We ran SevenNet-l3i5 (machine-learned potential) on Nb₄Ag intermetallic (I4/m) (on the lattice of Mo4Ag) and found that its C44 is 53.36 GPa, its Poisson's ratio (Hill) is 0.407, its polycrystalline longitudinal sound velocity is 5.224 km s⁻¹, its polycrystalline transverse sound velocity is 2.073 km s⁻¹ and its θD from elastic constants is 275.7 K.

We ran HSE06 on InSnSb (P3m1) and found that its V/N is 29 Å3/atom.

When the calcium phosphide Ca₃P₂ (R-3c) is calculated with r2SCAN, the V/N is 29 Å3/atom.

When Y₅AgAl₄ intermetallic (P4/mmm) is calculated with r2SCAN, the enthalpy of formation is -0.4 eV atom⁻¹.

We ran r2SCAN on VMnRu₂ intermetallic (P4/mmm) and found that its B0 is 222 GPa.

We ran r²SCAN+rVV10 on Sc5GeAs2 (Pnma) and found that its modulus of rigidity (G) is 55 GPa and its modulus of elasticity is 137 GPa.

When Ga₂Rh₂CoMnTi₂ (P-4m2) is calculated with r2SCAN, the mean Mn spin magnetic moment including the spin polarization it induces is 3.3 μ_B and the mean Co spin magnetic moment including the spin polarization it induces is 1.63 μ_B.

When CsKPtBi₂ intermetallic (Pmma) is calculated with r²SCAN+rVV10, the Pt–Bi nearest-neighbor distance is 2.75 Å, the K–Pt nearest-neighbor distance is 3.13 Å and the Cs–K nearest-neighbor distance is 3.68 Å.

When matlockite-type SrBrF (P4/nmm) is calculated with r2SCAN, the electron effective mass mn* (density of states) is 0.55 m0, the effective conduction band density of states (300 K) is 1e+19 cm^-3, the energy separation to the next conduction band is 0.16 eV, the effective hole mass is 5.0 m0, the density-of-states mass md* for holes is 8.6 m0 and the valence band effective density of states Nv at 300 K is 6.3e+20 cm^-3.

We ran HSE06 on a randomly mixed alloy of MoSeTe (P6₃/mmc) and found that its calculated band gap Eg is 1.3 eV.

We ran r²SCAN+rVV10 on the cesium palladium selenide Cs₂Pd₃Se₄ (Fmmm) and found that its modulus of rigidity (G) is 11.3 GPa, its modulus of elasticity is 29.5 GPa, its Poisson ratio is 0.31, its mass per unit volume is 5.89 g/cm³, its inverse volume compressibility is 22.9 GPa and its AU is 1.2.

When NbGe₂/InGaP₂(110) is calculated with r²SCAN with HSE06 band edges (remark: this method failed a lab check: a barrier's change between two contacts on one III–V crystal; this method failed a lab check: a barrier's change between two nitrides or other such compounds on Si or Ge), the electron injection barrier is 0.79 eV and the hole injection barrier is 0.95 eV.

When a (111) slab of strontium calcium oxide SrCa₅O₆ (C2/m) (terminated by SrCaO₂ over Ca₂O₂, from the bulk band edges) is calculated with HSE06, the surface ionisation energy is 4.6 eV.

We ran r²SCAN+rVV10 on Ir(001) on top of CuAl2-type Ta₂B(101) and found that its interfacial spacing d is 1.69 Å.

When C14H14O7Zn (P21) is calculated with r²SCAN+rVV10, the b-axis hole effective mass is 2.2 m0 and the m*h,a is 4.7 m0.

We ran HSE06 on Cu₅Li₂Si₄O₁₄ (P-1) and found that its V/N is 11 Å3/atom. Experiment gives Cu5Li2Si4O14 (P-1) a volume of 10.82 Å³/atom (diffraction).